Computed values

Crystal & Space group & Method & Remark & Theoretical band gap [eV] & measured \\
\hline
monoclinic ordered PbS$_{0.5}$Se$_{0.5}$ & C2/m & LDA & doubtful: the result may owe much to the strain of another method's geometry & 0.25 & PbS0.5Se0.5 (alloy, Fm-3m): band gap = 0.33 eV (300 K) \\